According to r2SCAN, YPt2Al2 [I4/mmm] has an energy above the ground-state hull of 4 meV/atom, an atomization energy per atom of 5.75 eV/atom, a DOS(EF) of 0.50 per eV per atom, a band value of the electronic specific heat coefficient of 5.90 mJ/(mol K²), a D_calc of 9.60 g/cm3 and a formation energy with SOC of -1.199 eV/atom.
According to r2SCAN, ordered Hf0.25Zr0.75Sb [P3m1] has an energy above the ground-state hull of 40 meV/atom, an atomization energy per atom of 4.93 eV/atom, a DOS(EF) of 0.40 per eV per atom, a band value of the electronic specific heat coefficient of 1.90 mJ/(mol K²), a D_calc of 7.85 g/cm3 and a formation energy with SOC of -0.735 eV/atom.
According to r2SCAN, Ni17 Sr2 [R-3m] has an energy above the ground-state hull of 42 meV/atom, an atomization energy per atom of 4.32 eV/atom, a DOS(EF) of 0.96 per eV per atom, a band value of the electronic specific heat coefficient of 42.8 mJ/(mol K²) and a D_calc of 7.98 g/cm3.
According to PET-MAD, harmonic, on a structure that the potential relaxed and DFT didn't, Na3 P3 Zn2 [Imma] has a first phononic band gap edge ratio from a machine-learned interatomic potential (upper/lower, 1 when there is no gap) of 1.39, a zero-point vibrational energy (ZPVE) from a machine-learning interatomic potential of 34.2 meV/atom and a vibrational entropy at 298 K by a learned potential of 254.4 J/(mol K).
According to PBEsol+DMFT, Au2 Pd1 [Cmcm] has an electronic heat capacity coefficient of 2.259 mJ/(mol K²).
According to r2SCAN, Au1 In3 Pt2 Sc3 [P-62m] has an energy above the ground-state hull of 2 meV/atom, an atomization energy per atom of 4.72 eV/atom, a DOS(EF) of 0.39 per eV per atom, a band value of the electronic specific heat coefficient of 8.19 mJ/(mol K²), a D_calc of 10.04 g/cm3 and a formation energy with SOC of -0.940 eV/atom.
According to PET-OMAD-S (machine-learned potential), Mo6AlSn [Pm-3] has a mean coefficient of linear thermal expansion at T = 300 K of 6.138 ppm/K, a Gruneisen gamma at 300 K of 1.711, a heat capacity at constant pressure (300 K) of 184.24 J/(mol K) and an entropy (298.15 K) of 217.68 J/(mol K).
According to r2SCAN, Au1 La1 Sn1 Sr1 [F-43m] has an energy above the ground-state hull of 51 meV/atom, an atomization energy per atom of 3.93 eV/atom, a DOS(EF) of 0.04 per eV per atom, a band value of the electronic specific heat coefficient of 0.40 mJ/(mol K²), a D_calc of 7.53 g/cm3 and a formation energy with SOC of -0.819 eV/atom.
According to r2SCAN, S3 V2 [C2/c] has an energy above the ground-state hull of 28 meV/atom, an atomization energy per atom of 4.85 eV/atom, a DOS(EF) of 0.39 per eV per atom, a band value of the electronic specific heat coefficient of 4.55 mJ/(mol K²) and a D_calc of 3.83 g/cm3. As measured, S3 V2 (phase not stated) has a density of 4.72 g/cm³ (294 K).
According to PBEsol, Bi2 Se3 [P2_1/m] has a lowest optical-branch frequency at the BZ center (negative for an imaginary mode) of 30.88 cm-1, a mean coefficient of linear thermal expansion at T = 300 K of 13.61 ppm/K, a Gruneisen gamma at 300 K of 0.752, a heat capacity at constant pressure (300 K) of 123.15 J/(mol K) and an entropy (298.15 K) of 238.20 J/(mol K). As measured, Bi2 Se3 (R-3m) has a linear thermal expansion coefficient of 13.67 10⁻⁶/K (at 270 K, by x-ray diffraction, on a powder), a Grüneisen parameter of 1.4, a heat capacity of 124.3 J/(mol K) (298 K) and a standard entropy of 239.7 J/(mol K) (298 K).
At the PBEsol+DMFT level, Mn3 Pt1 [P6_3/mmc] shows an electronic heat capacity coefficient of 6.632 mJ/(mol K²).
At the r2SCAN, quasi-harmonic to first order, at constant pressure, with the electrons' part, if any level, Ag1 La1 O2 [R-3m] shows a heat capacity at constant pressure at 300 K (r2SCAN) of 86.4 J/(mol K).
At the r2SCAN level, Ga3 Ho5 [P6_3/mcm] shows an energy above the ground-state hull of 33 meV/atom, a DOS(EF) of 0.90 per eV per atom, a band value of the electronic specific heat coefficient of 17.04 mJ/(mol K²), a D_calc of 8.38 g/cm3 and a net magnetic moment excluding 4f moments of 0.82 μB per formula unit.
According to r2SCAN+rVV10, melt-quenched amorphous B60N40 (density 2.518 g/cm³) (remark: a learned potential made the glass) has a S_vib(300 K) of 0.802 k_B per atom and a zero-point vibrational energy of 142 meV/atom.
At the PBEsol level, β-Y2Si2O7 [C2/m] shows a Gruneisen gamma at 300 K of 0.211, a heat capacity at constant pressure (300 K) of 190.4 J/(mol K) and an entropy (298.15 K) of 186.9 J/(mol K).
At the r2SCAN+rVV10 level, Cr3 Mn1 Se8 [R-3m] shows an energy above the ground-state hull of 35 meV/atom, an atomization energy per atom of 3.68 eV/atom, a DOS(EF) of 0.42 per eV per atom, a band value of the electronic specific heat coefficient of 12.0 mJ/(mol K²) and a D_calc of 5.56 g/cm3.
According to r2SCAN, NbRuPdPt [Pmmm] has an energy above the ground-state hull of 59 meV/atom, an atomization energy per atom of 6.07 eV/atom, a DOS(EF) of 0.73 per eV per atom, a band value of the electronic specific heat coefficient of 6.84 mJ/(mol K²), a D_calc of 13.67 g/cm3 and a formation energy with SOC of -0.441 eV/atom.
At the r2SCAN level, As4 Ba1 Mg5 [P-3m1] shows a vib. entropy (50 K) of 33 J/(mol K), a vib. entropy (100 K) of 110 J/(mol K), a vib. entropy (200 K) of 240 J/(mol K), a vib. entropy (298 K) of 330 J/(mol K), a vib. entropy (600 K) of 498 J/(mol K) and a vib. entropy (1000 K) of 624 J/(mol K).
At the r2SCAN level, Cu1 Ga2 Sc1 [Pnma] shows an energy above the ground-state hull of 0.0 meV/atom, an atomization energy per atom of 3.91 eV/atom, a DOS(EF) of 0.36 per eV per atom, a band value of the electronic specific heat coefficient of 3.44 mJ/(mol K²) and a D_calc of 6.47 g/cm3.
At the PBEsol+DMFT level, Fe1 Mn1 Si2 [Fm-3m] shows an electronic heat capacity coefficient of 10.212 mJ/(mol K²).
At the r2SCAN level, Ba2AlRuO6 [R-3m] shows a vib. entropy (50 K) of 15 J/(mol K), a vib. entropy (100 K) of 55 J/(mol K), a vib. entropy (200 K) of 138 J/(mol K), a vib. entropy (298 K) of 209 J/(mol K), a vib. entropy (600 K) of 361 J/(mol K) and a vib. entropy (1000 K) of 483 J/(mol K).
At the r2SCAN level, As1 S1 Tm1 [Pnma] shows a vib. entropy (50 K) of 9.3 J/(mol K), a vib. entropy (100 K) of 32.7 J/(mol K), a vib. entropy (200 K) of 72.0 J/(mol K), a vib. entropy (298 K) of 99.0 J/(mol K), a vib. entropy (600 K) of 149.4 J/(mol K) and a vib. entropy (1000 K) of 187.2 J/(mol K).
According to PBEsol, Ni3AuIn8 [Pm-3m] has a mean coefficient of linear thermal expansion at T = 300 K of 15.06 ppm/K, a Gruneisen gamma at 300 K of 1.968, a heat capacity at constant pressure (300 K) of 301.3 J/(mol K) and an entropy (298.15 K) of 492.6 J/(mol K).
According to r2SCAN, C3 Sn1 Ti4 [P6_3/mmc] has an energy above the ground-state hull of 1 meV/atom, an atomization energy per atom of 6.52 eV/atom, a DOS(EF) of 0.33 per eV per atom, a band value of the electronic specific heat coefficient of 6.16 mJ/(mol K²), a D_calc of 5.76 g/cm3 and a formation energy with SOC of -0.913 eV/atom.
At the r2SCAN, harmonic level, ScRu2Ge2 [I4/mmm] (element: Sc) shows a ratio of the frequencies just above and just below the lowest phonon gap in r2SCAN (1 for a gapless spectrum) of 1, a zero-point vibrational energy (ZPVE) from the r2SCAN meta-GGA of 33.7 meV/atom, a vibrational contribution to the entropy at 298 K using the r²SCAN functional of 162.5 J/(mol K), a scandium phonon band centre ωav (r2SCAN) of 104 cm-1, a r²SCAN average force constant of scandium of 30 N/m and a one-dimensional root-mean-square displacement of scandium at 0 K from r2SCAN of 0.0617 Å.
According to PBEsol+DMFT, Ga4 Rh1(001) [P-42_1c] (9.7 Å thick) has an electronic heat capacity coefficient of 2.980 mJ/(mol K²).
According to r2SCAN, Ga1 Pt1 Rh4 [Cmmm] has an energy above the ground-state hull of 41 meV/atom, an atomization energy per atom of 5.28 eV/atom, a DOS(EF) of 1.05 per eV per atom, a band value of the electronic specific heat coefficient of 14.82 mJ/(mol K²), a D_calc of 13.35 g/cm3 and a formation energy with SOC of -0.229 eV/atom.
At the r2SCAN level, Ca1 Cu1 Pd1 Zn1 [R3m] shows an energy above the ground-state hull of 76 meV/atom, an atomization energy per atom of 3.30 eV/atom, a DOS(EF) of 0.39 per eV per atom, a band value of the electronic specific heat coefficient of 3.72 mJ/(mol K²) and a D_calc of 5.87 g/cm3.
According to r2SCAN, Cu3Ag [P21/m] has an energy above the ground-state hull of 85 meV/atom, an atomization energy per atom of 3.55 eV/atom, a DOS(EF) of 0.29 per eV per atom, a band value of the electronic specific heat coefficient of 2.76 mJ/(mol K²) and a D_calc of 9.56 g/cm3.
According to PBEsol+DMFT, La2 Pt1 Ru3 [R-3m] (using the La2Ru3Co cell parameters) has an electronic heat capacity coefficient of 11.400 mJ/(mol K²).
According to r2SCAN+rVV10, melt-quenched amorphous HfO2–La2O3 (70.1 mol% HfO2, 29.9 mol% La2O3) (remark: a learned potential made the glass) has a S_vib(300 K) of 2.80 k_B per atom and a zero-point vibrational energy of 58.8 meV/atom.
According to PBEsol, Ir1 Ru1 [Pmma] has a mean coefficient of linear thermal expansion at T = 300 K of 5.825 ppm/K, a Gruneisen gamma at 300 K of 2.235, a heat capacity at constant pressure (300 K) of 48.62 J/(mol K) and an entropy (298.15 K) of 62.24 J/(mol K).